r2SCAN+rVV10 predicts that CdZnSn2Sb4 [No. 82] has a mean atomic volume of 32.7 Å³/atom.
r2SCAN+U shifted to the HSE06 gap predicts that K2Fe(CO3)(PO4) [No. 11] has a long-wavelength refractive index of 1.63, an ε_inf of 2.65, a real part of the complex refractive index at 589 nm of 1.66, a birefringence Δn at long wavelengths of 0.105, an optical birefringence at 589 nm of 0.118 and an Abbe value of 24.
r²SCAN gives K2LaAtO6 [No. 225] an E above hull of 0.0 meV atom⁻¹, a ρ of 5.29 g cm⁻³ and a ΔE_f with SOC of -1.646 eV/atom.
r2SCAN+rVV10 predicts that R-3 Mo3Te4(01-12) on Pmn21 Ag3PSe4(110) (remark: this method failed a lab check: work of separation) has a work of interfacial separation of 0.51 J m-2.
r2SCAN+rVV10 gives Bi2Te3 [R-3c] an E above hull of 110 meV atom⁻¹, a cohesive energy E_c of 2.68 eV/atom, a ρ of 7.05 g cm⁻³ and a ΔE_f with SOC of -0.073 eV/atom. As measured, Bi2Te3 (R-3m) has a cohesive energy of 2.34 eV per atom (heats of formation), a density of 7.7 g/cm³ (300 K) and a formation enthalpy of -77.4 kJ/mol, or -0.1604 eV/atom (298 K).
r²SCAN predicts that YScInGa [No. 99] has an In 5p PDOS per atom integrated over occupied states of 2.3, an occupied In 5p band center relative to the Fermi level of -2.58 eV, a Ga 4s PDOS per atom integrated over occupied states of 1.2, an occupied Ga 4s band center relative to the Fermi level of -6.63 eV, a Ga 4p PDOS per atom integrated over occupied states of 2.3 and an occupied Ga 4p band center relative to the Fermi level of -2.43 eV.
r²SCAN predicts that MnBAsO [No. 26] has a ρ of 4.40 g cm⁻³.
r2SCAN+rVV10 shifted to the HSE06 gap gives C11H9NO2 [No. 2] a theoretical absorption onset relative to the band gap of 0.12 eV, a direct absorption onset at α = 10 μm⁻¹ of 2.62 eV, an α_dir(589 nm) of 0.00 per μm and an ideal solar cell efficiency η (thickness L = 0.5 μm, direct absorption) of 9.7 %.
r²SCAN gives brucite Mg(OH)2 [P-3m1] an elastic stiffness constant C33 of 67.4 GPa, an elastic stiffness constant C44 of 28.0 GPa and an elastic stiffness constant C66 of 62.8 GPa. Experimentally, it has a C33 of 46.3 GPa (brucite, trigonal, single crystal, 300 K, Brillouin scattering) and a C44 of 21.7 GPa (brucite, trigonal, single crystal, 300 K, Brillouin scattering).
MACE-MPA-0 (machine-learned potential) gives Mg2NiAg [No. 225] (remark: without LO-TO splitting) a highest phonon wavenumber at q = 0 (without LO–TO splitting) of 250 cm^-1.
r²SCAN predicts that VRu3 [No. 194] has a principal component of the electric field gradient at the vanadium site of -1.69 ×10²¹ V/m², an EFG asymmetry (V) of 0.00, an unsigned quadrupole coupling constant (QCC) of V of 2.12 MHz, a highest pure quadrupole resonance frequency of vanadium of 0.455 MHz, a principal component of the electric field gradient at the ruthenium site of 1.23 ×10²¹ V/m² and an EFG asymmetry (Ru) of 0.70.
r²SCAN predicts that a random alloy of Ti0.5V0.5Al3 [I4/mmm] has an average first-neighbour Ti–Al interatomic distance of 2.79 Å and an average first-neighbour V–Al interatomic distance of 2.76 Å.